First-principles data

Within r2SCAN, Ti$_3$O$_2$N$_2$ (Pmmm) is found to have a density of 4.69 g/cm³, a cohesive energy of 6.63 eV/atom and a states at Fermi level of 0.376 per eV per atom. Within PBEsol, the (100) face of ZrRuPdGa (I-4m2) (4.2-Å-thick slab) is found to have a density of states within about 0.2 eV of the Fermi level of 0.646 states/eV per atom. Vanadium at the Sc position in orthorhombic Sc$_2$W$_3$O$_{12}$ was studied in r²SCAN with HSE06 band edges, where its transition level above valence band (+2/+1) equals 1.64 eV, its transition level below conduction band (+2/+1) equals 4.11 eV, its transition level above valence band (+1/0) equals 2.73 eV, its transition level below conduction band (+1/0) equals 3.02 eV, its transition level above valence band (0/-1) equals 4.32 eV and its transition level below conduction band (0/-1) equals 1.42 eV. Within r2SCAN, Ti$_5$CrIr$_4$ (P4/mmm) is found to have an electrons per atom (filled shells, Ti 3d) of 2.8, a band centre from the Fermi level (filled shells, Ti 3d) of -2.89 eV, an electrons per atom (filled shells, Cr 3d) of 5.3, a band centre from the Fermi level (filled shells, Cr 3d) of -1.50 eV, an electrons per atom (filled shells, Ir 5d) of 8.0 and a band centre from the Fermi level (filled shells, Ir 5d) of -4.01 eV. Rb$_2$Ga$_2$As$_2$O$_7$ (P-3m1) was studied in r2SCAN, where its electron mass (in the ab plane) equals 2.4 m_e and its electron mass (along c) equals 1.1 m_e. Within r²SCAN, corrected for spin-orbit coupling, cubic perovskite BaIrO$_3$ is found to have an energy of formation of -1.8 eV/atom. Ti4PbSiC2 (P-6m2) (plane: (0 0 1), along: 1 0 0) was studied in r2SCAN, where its ideal shear strength of the (001) planes along a equals 6.7 GPa and its shear strain at the peak stress equals 9 %. Zn$_2$SnTe$_4$ (P-42m) was studied in r²SCAN+rVV10 (remark: without LO-TO splitting), where its top optical phonon equals 198 cm-1. TlSe-type TlInS$_2$ was studied in HSE06@PBE, where its calculated smallest direct gap equals 1.420 eV. When TlInS2 (monoclinic layered, C2/c) is measured, the smallest direct gap is 2.28 eV (300 K, optical measurements). Within rMS-RPBEl, MnGa$_4$ (Im-3m) is found to have a net moment of 0.0 μB/atom. Ba$_2$P$_2$S$_6$ (P2$_1$/c) (at 300 kelvin) was studied in r²SCAN+rVV10, where its frequency below which heat is carried in 100 nm grains (50%) equals 35 cm-1 and its frequency below which heat is carried in 100 nm grains (90%) equals 81 cm-1. Within r²SCAN+rVV10, Ba$_6$AuP$_2$ (C2/m) is found to have a density of 4.15 g/cm³. La$_8$As$_5$S$_3$ (R-3m) was studied in r²SCAN+rVV10, where its bulk modulus equals 77 GPa. MnPt$_5$Ge (P4/mmm) was studied in r2SCAN, where its field gradient Vzz (Mn) equals -0.24 ×10²¹ V/m², its field gradient's asymmetry (Mn) equals 0.00, its quadrupole coupling size (Mn) equals 1.95 MHz, its highest NQR line (Mn) equals 0.584 MHz and its field gradient's asymmetry (Ge) equals 0.00. The (110) face of Y$_3$Au$_3$Sb$_4$ (I-43d) (a half-occupied layer of Sb termination above YAu, from the bulk band edges) was studied in r2SCAN, where its surface ionization energy equals 4.9 eV. Within r2SCAN, Fe$_3$Sn (P6$_3$/mmc) (ε_[1-100] = -0.5%, uniaxial) is found to have a calculated band gap of 0.0 eV. Au$_4$In$_2$Ge (P-1) was studied in r2SCAN, where its resistivity times mean free path along worst axis equals 18.5 ×10⁻¹⁶ Ω m². Within r2SCAN, ZnInON (Pca2$_1$) is found to have an electron density of states mass of 0.085 m_e, an effective density of conduction states at 300 K of 6.2e+17 per cm³, a distance to the next conduction band of 3.30 eV, a hole mass of 2.1 m_e, a hole density of states mass of 3.3 m_e and an effective density of valence states at 300 K of 1.5e+20 per cm³. Within r²SCAN+rVV10, C$_5$H$_9$Cl$_2$N$_3$ (P2$_1$/c) is found to have an electrons per atom (filled shells, Cl 3p) of 5.7 and a band centre from the valence band top (filled shells, Cl 3p) of -0.99 eV. CoCu7 (Fmmm) was studied in PBEsol+DMFT, where its largest lasting moment of a d shell in the paramagnet equals 1.241 μB, its largest instantaneous moment of a d shell equals 1.675 μB and its mass enhancement of the quasiparticles equals 3.608. ordered Cd$_{0.2}$Hg$_{0.6}$Mg$_{0.2}$Se (Imm2) was studied in r²SCAN+D4, where its median energy of the optical transitions equals 3.795 eV. GdScH$_2$Cl$_4$ (P-6m2) was studied in r²SCAN+rVV10, where its energy above hull equals 33 meV/atom, its cohesive energy equals 4.26 eV/atom and its density equals 3.90 g/cm³. Pb2FeTaO6 (P4/mmm) (-1.2% biaxial strain in the (110) plane) was studied in OFR2 (remark: not the ground state), where its net moment equals 0.4 μB/atom. Within r2SCAN, ThCu$_2$ (P6/mmm) is found to have an elastic constant (C11) of 163 GPa, an elastic constant (C12) of 98.2 GPa, an elastic constant (C13) of 75.8 GPa, an elastic constant (C33) of 116 GPa and an elastic constant (C44) of 29.3 GPa. RbMg$_4$Sn$_3$ (P4/mmm) was studied in r2SCAN, where its density equals 3.92 g/cm³, its energy above competing phases equals 23 meV/atom, its cohesive energy equals 2.44 eV/atom and its states at Fermi level equals 0.28 per eV per atom. Within r2SCAN, HfV$_2$MoO$_6$ (R3) (remark: doubtful) is found to have a volume of 11 Å³/atom. Within r2SCAN, manganese dissolved at low concentration in TaRu$_3$ (P-6m2) (remark: it replaces Ta) is found to have a heat of solution at saturation of -0.85 eV, a change of volume of -5.1 Å³ per solute atom and a solute moment of 3.2 μB. Within r2SCAN, Rb$_2$NiIO$_6$ (C2/m) is found to have a quadrupole coupling size (Ni) of 26.2 MHz, a highest NQR line (Ni) of 13.3 MHz, a field gradient Vzz (I) of -9.56 ×10²¹ V/m², a field gradient's asymmetry (I) of 0.02, a quadrupole coupling size (I) of 159 MHz and a highest NQR line (I) of 47.7 MHz. Within r2SCAN, SrMgGe$_2$O$_6$ (C2/c) is found to have a mean Bader charge (Sr) of 1.66 e, a mean Bader charge (Mg) of 1.77 e, a mean Bader charge (Ge) of 2.45 e and a mean Bader charge (O) of -1.39 e. Sr6ScCr(BO3)6 (R-3) (at 600 K) was studied in r²SCAN+U, where its lattice thermal conductivity within one 100 nm grain (a) equals 1.3 W/(m K), its lattice thermal conductivity within one 100 nm grain (b) equals 1.3 W/(m K) and its lattice thermal conductivity within one 100 nm grain (c) equals 1.7 W/(m K). Fe$_2$NiZnN (Cmmm) was studied in r2SCAN, where its volume equals 11 Å³/atom. Within r²SCAN+U shifted to the HSE06 gap, CuMn$_2$O$_4$ (Imma) is found to have a refractive index at long wavelengths of 2.53, an electronic permittivity of 6.42, a refractive index at 589 nm of 3.05, a birefringence at long wavelengths of 0.036, a birefringence at 589 nm of 0.423 and an onset of direct absorption at 1 per μm of 2.04 eV.